Crystal  Space group  Case  Method  Remark  Result  observed
MgHgBeS3  No. 156  -  DFT (PBEsol)  -  lowest optical-branch frequency at the BZ center (negative for an imaginary mode) 38.70 cm⁻¹  -
Cs2KCo3Se6  No. 12  -  HSE06 hybrid DFT  -  lowest optical-branch frequency at the BZ center (negative for an imaginary mode) 49.96 cm⁻¹  -
Al3P2As  No. 119  +0.5% (001) biaxial strain  r2SCAN meta-GGA  -  lowest optical-branch frequency at the BZ center (negative for an imaginary mode) 118.0 cm⁻¹; average lattice thermal conductivity at room temperature 54.75 W m⁻¹ K⁻¹; lattice thermal conductivity perpendicular to the c axis at room temperature 62.87 W m⁻¹ K⁻¹; mean phonon thermal conductivity κ_ph at room temperature, excluding phonon-isotope scattering 54.75 W m⁻¹ K⁻¹  -
ZrVGa  No. 129  at the lattice parameters of ZrVSi  PET-OMAD-S (machine-learned potential)  -  lowest optical-branch frequency at the BZ center (negative for an imaginary mode) 109.6 cm⁻¹  -
Ag2ZnCl4  No. 121  -  DFT (PBEsol)  -  lowest optical-branch frequency at the BZ center (negative for an imaginary mode) 28.98 cm⁻¹; mean electronic dielectric constant ε_∞ 3.415; static refractive index n(0) averaged over directions 1.848; n_e − n_o -0.018  -
ramsdellite titanium dioxide  No. 62  -  DFT (PBEsol)  -  lowest optical-branch frequency at the BZ center (negative for an imaginary mode) 50.49 cm⁻¹; mean electronic dielectric constant ε_∞ 6.320; static refractive index n(0) averaged over directions 2.514  TiO2 (P42/mnm): electronic permittivity 6.34 (average over crystal directions); TiO2 (anatase, I41/amd): refractive index 2.55 (visible)
Zn3Ru  P63/mmc  -  HSE06 hybrid DFT  -  lowest optical-branch frequency at the BZ center (negative for an imaginary mode) 71.80 cm⁻¹  -
In3GaSb4  Pm  -  r2SCAN meta-GGA  -  lowest optical-branch frequency at the BZ center (negative for an imaginary mode) 32.07 cm⁻¹  -
BaPbSe2  No. 194  at the lattice parameters of BaCaSe2  DFT (PBEsol)  -  lowest optical-branch frequency at the BZ center (negative for an imaginary mode) 37.28 cm⁻¹  -
PdFeOTe  P4/nmm  -1% uniaxial strain along [110]  MACE-MPA-0 (machine-learned potential)  doubtful: this method may have relaxed the cell to another structure than the given one  lowest optical-branch frequency at the BZ center (negative for an imaginary mode) 36.55 cm⁻¹  -
D019 MoCo3  P63/mmc  -  DFT (PBEsol)  -  lowest optical-branch frequency at the BZ center (negative for an imaginary mode) 139.1 cm⁻¹  -
ordered In0.25Ga0.25Al0.5P  No. 111  -  GFN1-xTB (tight binding)  -  lowest optical-branch frequency at the BZ center (negative for an imaginary mode) 70.57 cm⁻¹  -
BaS2  Immm  -  GAM  -  lowest optical-branch frequency at the BZ center (negative for an imaginary mode) 88.17 cm⁻¹  -
BaIr2Cd  R-3m  -  DFT (PBEsol)  -  lowest optical-branch frequency at the BZ center (negative for an imaginary mode) 37.69 cm⁻¹  -
TiMo2Ga9  Fmmm  -  r2SCAN meta-GGA  -  lowest optical-branch frequency at the BZ center (negative for an imaginary mode) 56.08 cm⁻¹  -
TaNO  I41md  -1.5% biaxial strain in the (001) plane  PET-MAD-S 1.6+D3(BJ) (machine-learned potential)  -  lowest optical-branch frequency at the BZ center (negative for an imaginary mode) 95.60 cm⁻¹  -
InGa5BSb7  No. 160  -  DFT (PBEsol)  -  lowest optical-branch frequency at the BZ center (negative for an imaginary mode) 24.77 cm⁻¹  -
C23H12F3NO6Te4  No. 2  -  rVV10  -  lowest optical-branch frequency at the BZ center (negative for an imaginary mode) 22.31 cm⁻¹  -
orthorhombic copper germanate  No. 51  -1% uniaxial deformation along [010]  HSE06+D3(BJ)  not the ground state  lowest optical-branch frequency at the BZ center (negative for an imaginary mode) 56.40 cm⁻¹  -
Sr2CAs2BrI  No. 8  -  DFT (PBEsol)  -  lowest optical-branch frequency at the BZ center (negative for an imaginary mode) 30.32 cm⁻¹  -
Zr2AgAl3  No. 166  -  DFT (PBEsol)  -  lowest optical-branch frequency at the BZ center (negative for an imaginary mode) 113.6 cm⁻¹; phonon-induced electrical resistivity parallel to the basal plane at room temperature 47.89 μΩ cm; phonon-limited resistivity along the c axis at room temperature 43.74 μΩ cm; electronic mean free path ℓ at room temperature 4.927 nm  -
NbRu2Pt  P4/mmm  +3.38% shear strain between [100] and [001]  DFT (PBEsol)  -  lowest optical-branch frequency at the BZ center (negative for an imaginary mode) 126.2 cm⁻¹  -
Ti4PtAg  No. 123  -  PET-OMat-S (machine-learned potential)  -  lowest optical-branch frequency at the BZ center (negative for an imaginary mode) 77.18 cm⁻¹  -
In5GaP4Sb2  No. 21  ε = +1% along [010], all other strain components zero  SG4  -  lowest optical-branch frequency at the BZ center (negative for an imaginary mode) 40.33 cm⁻¹  -
PbSn5Se6  C2/m  +3.6% shear strain between [001] and [010]  r2SCAN meta-GGA  doubtful: differences from other cells or methods may come from unequal k-meshes, smearings or other settings  lowest optical-branch frequency at the BZ center (negative for an imaginary mode) -57.57 cm⁻¹  -
ZrNb2ReS8  No. 156  -  r²SCAN+D3(BJ)  -  lowest optical-branch frequency at the BZ center (negative for an imaginary mode) 16.77 cm⁻¹  -
SnSc4Se7  No. 164  -  rVV10  -  lowest optical-branch frequency at the BZ center (negative for an imaginary mode) 16.32 cm⁻¹  -
SrFeCoSi2  No. 119  -  DFT (PBEsol)  -  lowest optical-branch frequency at the BZ center (negative for an imaginary mode) 159.0 cm⁻¹  -
SrMgAsO4F  No. 15  -  r2SCAN meta-GGA  -  lowest optical-branch frequency at the BZ center (negative for an imaginary mode) 54.91 cm⁻¹; mean electronic dielectric constant ε_∞ 2.784; static refractive index n(0) averaged over directions 1.669  -
PtSbTe  No. 31  -  PET-OMat-S (machine-learned potential)  -  lowest optical-branch frequency at the BZ center (negative for an imaginary mode) 53.46 cm⁻¹  -
ScGa2AlO6  No. 148  -  MACE-MPA-0 (machine-learned potential)  -  lowest optical-branch frequency at the BZ center (negative for an imaginary mode) 121.2 cm⁻¹  -
Ca3SeC3  No. 65  -  DFT (PBEsol)  -  lowest optical-branch frequency at the BZ center (negative for an imaginary mode) 46.77 cm⁻¹  -